Q: What does HSE06 hybrid DFT give for In4ZnP4Se (space group No. 160) ((0001)-plane biaxial strain: +2.4%)?
A: The cell parameter a is 4.253 Å, the lattice constant c is 50.04 Å, the crystal density is 4.623 g/cc, the ⟨dNN⟩ is 2.531 Å, the distance from zinc to the closest atom in its first coordination shell is 2.337 Å and the longest Zn–X distance (X = first-shell neighbor) is 2.594 Å.

Q: What does r2SCAN meta-GGA give for LiNbO3-type ZnGeO3?
A: The cell parameter a is 5.026 Å, the lattice constant c is 13.07 Å, the crystal density is 6.483 g/cc, the ⟨dNN⟩ is 1.897 Å and the Ge–neighbour distance averaged over the 6 closest atoms is 1.914 Å.

Q: What does r2SCAN meta-GGA give for GeSi12C (space group R3m) (+1% biaxial strain in the (0001) plane)?
A: The cell parameter a is 3.802 Å, the lattice constant c is 64.48 Å, the crystal density is 2.603 g/cc, the ⟨dNN⟩ is 2.273 Å, the distance from silicon to the closest atom in its first coordination shell is 1.910 Å and the longest Si–X distance (X = first-shell neighbor) is 2.397 Å.

Task: estimate the HSE06 hybrid DFT result for AlSr2BaO4F (space group No. 140).
Answer: cell parameter a 6.902 Å, lattice constant c 11.20 Å, crystal density 5.261 g/cc, ⟨dNN⟩ 2.139 Å, distance from fluorine to the closest atom in its first coordination shell 2.565 Å and longest F–X distance (X = first-shell neighbor) 3.136 Å

Experiment gives SnS2 (P-3m1) a = 3.64, c = 5.87 Å (trigonal) and a density of 4.5 g/cm³ (288 to 298 K).
Task: estimate the r²SCAN+D3(BJ) result for 2H-SnS2 (space group No. 164).
Answer: cell parameter a 3.659 Å, lattice constant c 5.955 Å, crystal density 4.397 g/cc, ⟨dNN⟩ 2.569 Å and smallest separation between any tin atom and another atom 2.569 Å

Measurements on Co2C (Pnnm) find a = 4.371, b = 4.447, c = 2.897 Å (diffraction, on the paper's own axes). Measurements on unstrained Co2C (Pnnm) find a density of 7.67 g/cm³ (X-ray density).
Task: estimate the r2SCAN meta-GGA result for Co2C (space group No. 58) (under uniaxial strain of -1.2% in the [100] direction).
Answer: cell parameter a 4.267 Å, length of lattice vector b 4.346 Å, lattice constant c 2.860 Å, crystal density 8.131 g/cc, ⟨dNN⟩ 1.876 Å and distance from carbon to the closest atom in its first coordination shell 1.876 Å

Q: What does r2SCAN meta-GGA give for CsIBr6 (space group P-1) (started as P-1)?
A: The cell parameter a is 5.546 Å, the length of lattice vector b is 7.187 Å, the lattice constant c is 8.762 Å, the crystal density is 3.820 g/cc, the ⟨dNN⟩ is 2.748 Å and the smallest separation between any cesium atom and another atom is 3.718 Å.

Task: estimate the r2SCAN meta-GGA result for Ru2YP2 (space group No. 69).
Answer: cell parameter a 5.704 Å, length of lattice vector b 5.703 Å, lattice constant c 9.563 Å, crystal density 7.537 g/cc, ⟨dNN⟩ 2.490 Å and Ru–neighbour distance averaged over the 4 closest atoms 2.339 Å

Task: estimate the r2SCAN meta-GGA result for an yttrium-for-scandium substitution (site 3 of 3) in AlSc5N6 (space group No. 164) (1-in-20 replacement).
Answer: cell parameter a 3.148 Å, lattice constant c 15.38 Å, ⟨d⟩ from the doped site to its 6 NNs 2.306 Å and volume change per atom 1.303 %

Task: estimate the r2SCAN meta-GGA result for AgPt5 (space group No. 123).
Answer: cell parameter a 2.781 Å and lattice constant c 12.09 Å

Q: What does r2SCAN meta-GGA give for InAu2Ni2 (space group No. 15)?
A: The cell parameter a is 7.144 Å, the length of lattice vector b is 12.64 Å and the lattice constant c is 4.397 Å.

Q: What does r2SCAN meta-GGA give for Mo4Nb3 (space group No. 160)?
A: The cell parameter a is 4.530 Å and the lattice constant c is 19.53 Å.

Q: What does DFT (PBEsol) give for ordered Sn0.2Ge0.8Te (space group No. 8) (under uniaxial strain of +1% in the [100] direction)?
A: The cell parameter a is 7.518 Å, the length of lattice vector b is 4.209 Å, the lattice constant c is 17.39 Å, the crystal density is 6.370 g/cc, the ⟨dNN⟩ is 2.852 Å and the distance from tellurium to the closest atom in its first coordination shell is 2.823 Å.

Task: estimate the r2SCAN meta-GGA result for HfVCN (space group No. 160) (under uniaxial strain of +0.75% in the [1-100] direction).
Answer: cell parameter a 3.113 Å, lattice constant c 15.01 Å, crystal density 10.15 g/cc, ⟨dNN⟩ 2.152 Å, distance from vanadium to the closest atom in its first coordination shell 2.105 Å and longest V–X distance (X = first-shell neighbor) 2.192 Å